Calculated properties

compound; space group; case; observed; functional; remark; volume per atom [Å³/atom]
SrCaRh2N2; P-4m2, No. 115; -; -; r2SCAN; -; 17.3
TiCr3Ga2C2; P3m1, No. 156; -; -; r2SCAN; -; 12.3
InAl5N4As2; R3, No. 146; (0001) plane strained biaxially by +1.6%; -; PET-OMAD-S (machine-learned potential); -; 16.2
hcp Pt; P63/mmc; -; Pt (Fm-3m): volume = 15.08 Å³/atom (diffraction); SevenNet-0 (machine-learned potential); -; 15.7
SrCa5Mg4; P4/mmm; -; -; r2SCAN; -; 34.9
LiV3Rh4Sb3Te; P-43m, No. 215; -; -; r2SCAN; -; 18.5
Nb6IrPt; Pm-3, No. 200; -; -; r2SCAN; -; 17.2
Co4Ga3Sn; P4/mmm, No. 123; uniaxial strain ε = -0.75% along [100]; -; PET-OMAD-S (machine-learned potential); -; 12.3
Sn2GeAs2; R-3m, No. 166; -; -; vdW-DF3-opt2; -; 24.0
Cs5F4Br; C2/m, No. 12; -; -; PET-MAD-S 1.6 (machine-learned potential); -; 31.2
ZrPd5; Cmmm, No. 65; -; -; r2SCAN; -; 15.7
YPdZn; P-62m, No. 189; -; -; r2SCAN; -; 19.5
Ag3CuCl4; I-42m, No. 121; (100) plane strained biaxially by +2.4%; -; MACE-MPA-0 (machine-learned potential); -; 26.0
Cs2RbWF6; Fm-3m, No. 225; -; -; r2SCAN; -; 20.7
Sc2Fe5AlB2; P4/mbm, No. 127; -; -; r2SCAN; -; 11.9
FrPbBi; Imm2, No. 44; -; -; r²SCAN+rVV10; -; 43.5
312 MAX phase Ti3SnC2; -; -; -; r2SCAN; -; 13.3
CsK2InAs2; Ibam, No. 72; -; -; r²SCAN+rVV10; -; 36.0
Sc3PbBiTe; P63mc; -; -; r²SCAN+rVV10; -; 26.6
Cu2CdSiSe2S2; Fmm2, No. 42; -; -; r2SCAN; -; 20.7
half-Heusler ZrPtSn; -; uniaxial strain ε = +3% along [001]; -; PBEsol; -; 21.4
C19H13BrO; P-1, No. 2; -; -; r²SCAN+rVV10; -; 10.1
Au4CuGaAs; P4/mmm; -; -; HSE06; doubtful: it relaxed to a cell whose proportions differ from the given one's by over 8%; 17.7
Mo3C2; R-3c, No. 167; -; -; r2SCAN; -; 11.7